Researchers measured GaAu (Pnma, Z = 4, diffraction) and found that its conventional cell volume is 137.1 Å³.

When Zn2In2S5 (R3m, hexagonal axes, 27 atoms per cell, diffraction) is measured, the conventional cell volume is 594 Å³.